DFT results

carbon dioxide [P4₂/mnm, no. 136] (at 1.5 GPa) was studied in optB88-vdW, where its mean electron effective mass equals 0.82 electron masses.
Ca₂Au₇Zn₂ [C2/m, no. 12] was studied in r²SCAN, where its absorption of a small sphere in water (400 to 700 nm) equals 31 μm²/μm³ and its absorption of a small sphere in water (700 to 1350 nm) equals 3.4 μm²/μm³.
Within r²SCAN, SrAgAu₂Al₂ [P3̄m1, no. 164] is found to have a shear modulus of 37.6 GPa, a Young's modulus of 96.6 GPa, a Poisson ratio of 0.29, a density of 8.41 g/cm³, a hydrostatic bulk modulus of 72.3 GPa and a universal anisotropy index of 0.30.
Within HSE, Na₂SrNpCl₈ [P2/m, no. 10] is found to have a theoretical band gap of 3.0 eV.
BaAl₂Ge₂ [Pnma, no. 62] was studied in r²SCAN, where its shear modulus equals 38.7 GPa, its Young's modulus equals 95.0 GPa, its Poisson ratio equals 0.23, its density equals 4.64 g/cm³, its hydrostatic bulk modulus equals 57.8 GPa and its universal anisotropy index equals 0.13.
Within r²SCAN, Zr₂VGe₂ [P4/mbm, no. 127] is found to have a formation energy of -0.8 eV per atom.
Within r²SCAN, Cu2TiSn [P63/mmc] is found to have a states at the Fermi level of 0.32 per eV per atom.
Within r²SCAN, Na2SnIr2S6 [C2/m] is found to have a mean Bader charge (Na) of 0.87 e, a mean Bader charge (Sn) of 1.58 e, a mean Bader charge (Ir) of 0.62 e and a mean Bader charge (S) of -0.76 e.
Within r2SCAN+U, CuPtAsO₆ [C2/c, no. 15] is found to have a magnetisation of 0.25 T and a spin polarisation at Fermi level of -97 %.
Within r2SCAN + SOC, conduction-band electrons in chalcopyrite lithium indium selenide [I4̄2d, no. 122] is found to have a Seebeck coefficient at 900 K (doping 1e+18 per cm³) of -467 μV/K, a Seebeck coefficient at 900 K (doping 1e+19 per cm³) of -274 μV/K and a Seebeck coefficient at 900 K (doping 1e+20 per cm³) of -112 μV/K.
a ScPtSb(100)/Ge(100) junction was studied in r2SCAN+rVV10 with HSE06 band edges, where its valence offset (film less substrate) equals 0.117 eV and its conduction offset (film less substrate) equals 0.223 eV.
When In2S3 (tetragonal defect spinel, I41/amd) is measured, the highest zone-centre phonon is 367 cm⁻¹ (Raman scattering). Within r2SCAN+rVV10, In2S3 [P61] (remark: without LO-TO splitting) is found to have a highest zone-center phonon frequency of 350 cm⁻¹.
TaMoSe₃Te [P3m1, no. 156] was studied in HSE06+D3(BJ), where its theoretical band gap equals 0.0 eV.
Co₃Ni [P6₃/mmc, no. 194] (-0.8% uniaxial strain along [1-100]) was studied in GGA-PBEsol, where its theoretical band gap equals 0.0 eV.
Within r²SCAN, CaNi4Zn [P-6m2] is found to have a shear modulus of 62.6 GPa, a Young's modulus of 161 GPa, a Poisson ratio of 0.29, a density of 6.79 g/cm³, a hydrostatic bulk modulus of 123 GPa and a universal anisotropy index of 0.10.
Within r2SCAN+rVV10 with HSE06 band edges, F-43m BN(110) on F-43m AgI(110) is found to have a valence offset (film less substrate) of -2.47 eV and a conduction offset (film less substrate) of 1.04 eV.
Pd₆AlTe [P4/mmm, no. 123] was studied in r²SCAN, where its electrons per atom (filled shells, Pd 4d) equals 9.3, its band centre from the Fermi level (filled shells, Pd 4d) equals -2.86 eV, its electrons per atom (filled shells, Al 3p) equals 1.9, its band centre from the Fermi level (filled shells, Al 3p) equals -4.08 eV, its electrons per atom (filled shells, Te 5s) equals 1.8 and its band centre from the Fermi level (filled shells, Te 5s) equals -12.43 eV.
Within HISS+SOC, Re₃Si₄ [I4/mmm, no. 139] is found to have a density of states within about 0.2 eV of the Fermi level of 0.290 states/eV per atom.
Measurements on As2Se3 (amorphous, glass) find a refractive index of 2.93 (at 1000 nm). Measurements on As2Se3 (phase not stated) find a refractive index of 2.9 (single crystal, at 20000 nm, along c). Within r2SCAN+rVV10 shifted to the HSE06 gap, arsenic selenide [P3̄m1, no. 164] is found to have a refractive index at 589 nm (across c) of 7.19 and a refractive index at 589 nm (along c) of 6.50.
CaPd2GaGe [P4/nmm] was studied in r²SCAN (remark: metallic, and in good metals electrons carry most of the heat), where its bulk over shear modulus equals 4.21, its longitudinal sound speed equals 4.28 km/s, its transverse sound speed equals 1.82 km/s, its mean sound speed equals 2.05 km/s, its Debye temperature equals 230 K and its minimum lattice thermal conductivity equals 0.62 W/(m K).
CeMg [P4/mmm, no. 123] was studied in r²SCAN, where its interband ε2 (3 eV) equals 10 and its interband ε2 (5 eV) equals 4.3.
Within r²SCAN, CaMg₈Cu₄ [I4/mmm, no. 139] is found to have a bulk modulus of 55 GPa.
TcFeRuSi [F4̄3m, no. 216] was studied in r²SCAN, where its volume equals 13 Å³ per atom.
lanthanum orthotellurate [P2/c, no. 13] was studied in r²SCAN, where its formation energy equals -2.7 eV per atom.